Simulation summary

r2SCAN+rVV10 with HSE06 band edges predicts that Fm-3m CaF2(111) on C2/c Bi2Ti4O11(20-1), fit 2 has a valence offset (film less substrate) of -3.13 eV and a conduction offset (film less substrate) of 2.81 eV.
HISS+SOC gives the (100) surface of LaPtInGa2 in P4/nmm (6.6 Å film) a density of states within about 0.2 eV of the Fermi level of 0.423 states/eV per atom.
PBEsol+DMFT gives Ta$_4$NbFe intermetallic in C2/m a largest lasting moment of a d shell in the paramagnet of 0.348 μB, a largest instantaneous moment of a d shell of 1.793 μB and a mass enhancement of the quasiparticles of 1.172.
r2SCAN meta-GGA gives the lithium lead oxide Li$_2$PbO$_3$ in C2/c a bulk over shear modulus of 1.99, a longitudinal sound speed of 4.52 km/s, a transverse sound speed of 2.48 km/s, a mean sound speed of 2.77 km/s, a Debye temperature of 372 K and a minimum lattice thermal conductivity of 1.1 W/(m K).
r2SCAN meta-GGA gives Ca4ZnGa in P4/mmm a plasma frequency of 3.94 eV, a rms Fermi velocity of 4.98 ×10⁵ m/s, a resistivity times mean free path of 17.7 ×10⁻¹⁶ Ω m², a lowest plasma frequency of 3.79 eV, a highest plasma frequency of 4.02 eV and a resistivity times mean free path along best axis of 17.5 ×10⁻¹⁶ Ω m².
r2SCAN meta-GGA predicts that the barium calcium tungsten nitride BaCa$_2$WN$_4$ in Pbca has a mean Bader charge (Ba) of 1.43 e, a mean Bader charge (Ca) of 1.50 e, a mean Bader charge (W) of 2.25 e and a mean Bader charge (N) of -1.67 e.
HSE06+SOC predicts that CB electrons in MgCa$_2$Si$_2$O$_7$ in P-42$_1$m has a highest power factor over relaxation time (300 K) of 2.9 ×10¹⁰ W/(m K² s), a highest power factor over relaxation time (600 K) of 8.0 ×10¹⁰ W/(m K² s) and a highest power factor over relaxation time (900 K) of 14 ×10¹⁰ W/(m K² s).
r2SCAN meta-GGA predicts that Ca$_2$Pd$_5$InAl$_2$ intermetallic in P4/mbm has a resistivity times mean free path along worst axis of 19.7 ×10⁻¹⁶ Ω m².
r2SCAN+rVV10 predicts that R-3m KPrO2(10-14) on I-42d CuGaS2(110) has a work of separation of 0.791 J/m², a shortest distance across of 1.83 Å and an interface dipole of -2.06 eV.
r2SCAN+U predicts that CsFe3(SeO3)2F6 in P-3m1 has an energy above hull of 0.0 meV/atom and a density of 4.03 g/cm³.
r2SCAN meta-GGA gives Pd$_2$PtAl intermetallic in Fmmm a bulk modulus of 192 GPa.
r2SCAN+rVV10 predicts that C$_{12}$H$_8$MnN$_{10}$ in P-1 has a mean phonon frequency (Mn) of 172 cm-1, a mean phonon frequency (C) of 835 cm-1, a mean phonon frequency (N) of 618 cm-1 and a mean phonon frequency (H) of 1667 cm-1.
r2SCAN meta-GGA gives the yttrium silicide Y$_2$Si in Pnma a volume of 25.5 Å³/atom.
r2SCAN meta-GGA gives Sr$_2$PtCu intermetallic in P2$_1$/m a permittivity at 633 nm (ε1) of -1.6 and a permittivity at 633 nm (ε2) of 14.
HSE06 hybrid DFT predicts that Cu$_9$P$_8$O$_{32}$ in P-1 has a sizes of the largest moments within atomic spheres (Cu) of 0.77 μB.
r2SCAN+rVV10 gives C20H24N2O6 in P-1 an electrons per atom (filled shells, N 2p) of 3.3 and a band centre from the valence band top (filled shells, N 2p) of -4.04 eV.
r2SCAN meta-GGA predicts that Zn$_8$Ga$_6$Al intermetallic in R-3 has a mean Bader basin volume (Zn) of 16.8 Å³, a mean Bader basin volume (Ga) of 17.6 Å³ and a mean Bader basin volume (Al) of 12.2 Å³.
r2SCAN+U predicts that Co8O2(TeO6)(AsO4)2 in P21/c has a mean Bader charge (Co) of 1.42 e, a mean Bader charge (As) of 2.83 e, a mean Bader charge (Te) of 3.39 e and a mean Bader charge (O) of -1.27 e.
PET-OMat-S (machine-learned potential) gives SnSi3 in Pmmn (-0.75% biaxial strain in the (010) plane) a lowest optical phonon at the zone centre (negative if imaginary) of 73.21 cm⁻¹.
DFT (PBEsol) gives SnBaSb$_2$O$_8$ in P-3m1 a volume of 17.8 Å³/atom.
DFT-LDA gives the cesium tantalum sulfide Cs$_3$TaS$_4$ in I-42m a volume of 41.4 Å³/atom. As measured, Cs3TaS4 (Pnma) has a volume of 35.46 Å³/atom (153 K, diffraction).
r2SCAN meta-GGA gives Co$_4$PdIn$_5$ intermetallic in P4/mmm an energy of formation of 0.03 eV/atom.
dielectric-dependent PBE0 gives amorphous Nb0.7Ga0.3O2.2 on 4H-SiC (remark: a learned potential made the glass) a calculated insulator gap of 5.668 eV.
r2SCAN+rVV10 gives the rubidium protactinium bromide RbPa$_2$Br$_{11}$ in I4/mcm an energy above hull of 58 meV/atom, a cohesive energy of 3.80 eV/atom, a density of 3.96 g/cm³ and a formation energy with spin-orbit coupling of -1.608 eV/atom.
r2SCAN+rVV10 predicts that Fm-3m Ac(110) on Pnma YScO3(001) (remark: this method failed a lab check: work of separation) has a work of separation of 1.36 J/m².
r2SCAN meta-GGA gives Sr2FeGa3 in P63/mmc a volume of 22.6 Å³/atom.
DFT (PBEsol) predicts that NbPd$_6$Sn intermetallic in P4/mmm has a volume of 15.3 Å³/atom.
r2SCAN meta-GGA gives Sn substituting for Ti in TiVO3 in R-3 (1 in 8) a net spin moment of the cell of 0.000 μB and a largest spin moment on one atom of 2.083 μB.
r2SCAN meta-GGA gives the barium iridium gallium arsenide BaIr$_2$GaAs in I4mm a phonon energy below which half of the resistivity at 77 K lies of 9.1 meV.
HSE06+SOC gives the In$_{0.25}$Al$_{0.75}$Sb–Zn$_{0.5}$Mg$_{0.5}$Te heterointerface (substrate: Zn$_{0.5}$Mg$_{0.5}$Te(110)) a hole barrier from the first layer into the second of 0.965 eV, a calculated first layer's gap of 1.379 eV and a calculated second layer's gap of 2.411 eV.
r2SCAN with HSE06 band edges gives a substitutional germanium impurity at the zinc site in zinc indium gallium oxide ZnInGaO$_4$ in R3m (growth conditions most conducive to defect formation) (remark: further charges may be stable) a formation energy with Fermi level at valence band top (charge +2) of -5.27 eV, a formation energy with Fermi level at valence band top (charge +1) of -2.37 eV and a formation energy with Fermi level at valence band top (charge 0) of 0.61 eV.
r2SCAN meta-GGA predicts that MgSnP$_2$O$_8$ in C2/m (at a temperature of 300 K) has a lattice thermal conductivity of 8.1 W/(m K), an isotopically pure lattice thermal conductivity of 8.2 W/(m K), a lattice thermal conductivity in 100 nm grains of 5.4 W/(m K), a lattice thermal diffusivity of 3.5 mm²/s, an isochoric heat capacity of 2.34 MJ/(m³ K) and a heat capacity weighted anharmonic linewidth percent of frequency of 1.6.